Calculated properties

| compound | symmetry | system | lab value | theory | result |
|---|---|---|---|---|---|
| anatase (TiO2) | - | at p = 7.5 GPa | TiO2 (anatase, I41/amd) at ambient pressure: hole mass = 0.8 m_e | PBE | reciprocal of the direction-averaged inverse hole effective mass 1.448 m0 |
| c-BN | - | ε_[110] = -2.4%, uniaxial | - | LDA | reciprocal of the direction-averaged inverse hole effective mass 0.540 m0; strain energy per atom 10.19 meV per atom; uniaxial stress (tension positive) -24.17 GPa |
| Na4Br3Cl | Pm-3m | - | - | PBEsol | reciprocal of the direction-averaged inverse hole effective mass 1.010 m0; G_VRH 12.90 GPa; aggregate Young's modulus Y (VRH) 32.55 GPa; energy relative to the composition-weighted average of NaCl and NaBr in their Fm-3m forms 8.378 meV per atom; Poisson's ratio (Hill) 0.262; longitudinal wave speed cL in a polycrystal 3.617 km/s |
| 2H-ZnS | - | biaxially strained by -3% in the (0001) plane | unstrained ZnS (P63mc): hole mass = 1.4 m_e (along c, top) | PBEsol+D3 | reciprocal of the direction-averaged inverse hole effective mass 0.434 m0; strain energy per atom 19.57 meV per atom; mean biaxial stress (tension positive) -5.452 GPa |
| PbSc2ZrO6 | R32 | - | - | LDA | reciprocal of the direction-averaged inverse hole effective mass 2.860 m0 |
| BAlP2 | P-4m2 | - | - | PBE | reciprocal of the direction-averaged inverse hole effective mass 0.320 m0 |
| Sr3AsSb | Pm-3m | at p = 1 GPa | - | revTPSS | reciprocal of the direction-averaged inverse hole effective mass 0.106 m0 |
| B2NP | I-42d | - | - | rVV10 | reciprocal of the direction-averaged inverse hole effective mass 0.543 m0 |
| zinc-blende ZnSe | F-43m | -1.5% biaxial strain in the (001) plane | unstrained ZnSe (zincblende, F-43m): hole mass = 0.6 m_e (300 K) | AM05 | reciprocal of the direction-averaged inverse hole effective mass 0.237 m0; strain energy per atom 2.263 meV per atom; mean biaxial stress (tension positive) -1.075 GPa |
| CaCdC2O6 | R-3 | - | - | PBE+D3 | reciprocal of the direction-averaged inverse hole effective mass 2.027 m0 |
| Ba2LaAg5S6 | C2/m | biaxially strained by +1.2% in the (001) plane | - | PBEsol | reciprocal of the direction-averaged inverse hole effective mass 0.722 m0; strain energy per atom 1.996 meV per atom; mean biaxial stress (tension positive) 1.185 GPa |
| Li2CN2 | I4/mmm | biaxially strained by +1.5% in the (001) plane | - | PBEsol | reciprocal of the direction-averaged inverse hole effective mass 1.121 m0; G_VRH 15.20 GPa; aggregate Young's modulus Y (VRH) 41.26 GPa; c11 60.79 GPa; c12 28.21 GPa |